Reported measurements

## H3CNO (P21/c, Z = 8, 110 K, diffraction)
Experimental results
conventional cell volume: 416.5 Å³

## GaSb (zincblende, F-43m, Z = 4, 300 K)
Experimental results
conventional cell volume: 226.5 Å³